DFT results

formula  symmetry  case  functional  remark  result  expt.
Mg3Fe2H14  P-4  -  r2SCAN meta-GGA  -  magnetic moment per atom 0.00 μB per atom  -
PdLaSb  F$\bar{4}$3m  -  r2SCAN meta-GGA  -  volume 26.5 Å³ per atom  -
NiAs-type PtSn  P63/mmc  -3.6% biaxial strain in the (0001) plane, other dimensions held  optB88-vdW  -  density of electronic states g(E) within roughly 0.2 eV on either side of the Fermi level 0.385 states/eV per atom; mean carrier speed at the Fermi energy 8.978 10⁵ m/s; strain-induced change in total energy 53.78 meV atom⁻¹; average in-plane stress (tensile positive) -12.57 GPa  -
TlGe$_2$Te$_3$  C2/m  -  HSEsol  -  E$_{form}$ -0.11 eV per atom  -
tetragonal Ni2NdSi2  I4/mmm, #139  -  r2SCAN meta-GGA  -  volume 15.6 Å³ per atom  volume 15.53 Å³/atom (diffraction)
Zn$_4$SeTe$_3$  P$\bar{4}$m2  -  PET-OMAD-S (machine-learned potential)  -  stiffness matrix element C44 32.06 GPa; polycrystalline Poisson's ratio ν (Hill average) 0.298; polycrystalline P-wave velocity 3.820 km s⁻¹; transverse acoustic velocity v$_T$ in polycrystalline form 2.047 km s⁻¹; Debye temperature (elastic) 228.2 K  -
Cs2PbF6  Fm-3m  -  r2SCANh  -  calculated minimum direct band gap 5.69 eV; volumetric mass density 4.94 g cm⁻³  -
GeBi$_2$Te$_4$  -  atomically thin sheet  r2SCAN meta-GGA  -  calculated lowest direct band-gap energy E$_{dir}$ 0.783 eV  -
LiPdP  P-3m1  -  r2SCAN meta-GGA  -  E$_{form}$ -0.56 eV per atom  -
Zn$_2$BaGe$_2$O$_7$  Cmcm  -  r2SCAN meta-GGA  -  magnetic moment per atom 0.00 μB per atom  -
strontium digallide  P6/mmm  -  DFT (PBEsol)  -  density of electronic states g(E) within roughly 0.2 eV on either side of the Fermi level 0.453 states/eV per atom; mean carrier speed at the Fermi energy 5.289 10⁵ m/s; unscreened plasma energy averaged over polarisation directions 3.895 eV; in-plane Drude plasma frequency 4.323 eV; c-axis Drude plasma frequency 2.853 eV; ρ × λ (directional average) 19.67 10⁻¹⁶ Ω m²  -
scheelite-type calcium selenate  -  lattice fixed to that of CaMoO$_4$  DFT (PBEsol)  -  mean nearest-neighbour (NN) spacing 1.804 Å; Se-site bond length averaged over the 4 nearest neighbours 1.673 Å  -
fcc copper  -  +0.75% isotropic strain within the (001) plane  GFN1-xTB (tight binding)  -  volume 14.0 Å³ per atom  unstrained Cu (Fm-3m): volume 11.83 Å³/atom (diffraction)
hexagonal-diamond Ge  P63/mmc  at 3 GPa  PET-OMAD-S (machine-learned potential)  without LO-TO splitting  highest optical phonon frequency at Γ 297 cm-1  Ge (4-layer polytype, P63/mmc) at ambient pressure: highest zone-centre phonon 299 cm⁻¹ (powder, Raman)
Au$_3$Cs$_2$P$_2$H  R$\bar{3}$m  -  r2SCAN+rVV10  -  volumetric mass density 6.87 g cm⁻³; cohesive energy E$_c$ 3.25 eV per atom  -
PdPt3  Pm-3m  -  rSCAN  doubtful: it includes the strain energy of another functional's geometry  ΔE$_{mix}$ vs. Fm$\bar{3}$m Pd and Fm$\bar{3}$m Pt -32.03 meV atom⁻¹  -
PdCuRbS$_3$  C2/m  -  the learned potential PET-MAD, at its own relaxed structure and not DFT's  -  mean atomic volume of the MLFF-optimized structure 29.14 Å³ per atom; MLIP formation energy (MLIP-relaxed structures) -0.589 eV per atom; energy relative to competing phases from a machine-learning potential at its own optimized geometries 85 meV atom⁻¹  -
rhombohedral potassium niobate  -  under uniaxial strain of +1% in the [0001] direction  DFT (PBEsol)  -  lowest q = 0 optical phonon frequency ν$_{opt}$ (minus sign if imaginary) 174.3 cm-1; average κ$_L$ at room temperature 8.007 W m⁻¹ K⁻¹; κ$_{lat}$ ⊥ c at room temperature 8.183 W m⁻¹ K⁻¹; lattice thermal conductivity in the c direction at room temperature 7.656 W m⁻¹ K⁻¹; average lattice thermal conductivity of the isotopically pure crystal at room temperature 8.053 W m⁻¹ K⁻¹  unstrained KNbO3 (orthorhombic, Amm2): thermal conductivity 4 W/(m K)
AuCd3  Pm-3m  -  r2SCAN meta-GGA  -  E$_{form}$ -0.11 eV per atom  -
hcp magnesium  P6$_3$/mmc  -  PW91  -  mean carrier speed at the Fermi energy 10.40 10⁵ m/s; unscreened plasma energy averaged over polarisation directions 7.701 eV; in-plane Drude plasma frequency 7.446 eV; c-axis Drude plasma frequency 8.188 eV; ρ × λ (directional average) 9.623 10⁻¹⁶ Ω m²; bulk resistivity × MFP, basal plane 10.05 10⁻¹⁶ Ω m²  -
MoTaC$_2$  P$\bar{3}$m1  -  r2SCAN meta-GGA  -  lowest q = 0 optical phonon frequency ν$_{opt}$ (minus sign if imaginary) 141.2 cm-1  -
La3Y5Mg5Zn2  I4mm  -  r2SCAN meta-GGA  -  maximum local magnetic moment 0.22 Bohr magnetons; saturation magnetisation μ_0M_s 0.04 T; absolute value of the spin polarization at E$_F$ 2 %; lowest energy among non-FM spin configurations, referenced to FM 0.0 meV per magnetic atom  -
Cu2PdH2  I4/mmm  -  PET-MAD-S 1.6 (machine-learned potential)  -  lowest q = 0 optical phonon frequency ν$_{opt}$ (minus sign if imaginary) 108.1 cm-1  -
CoMoBr6  P1  -  r2SCAN+U+rVV10  -  calculated band gap 0.61 eV  -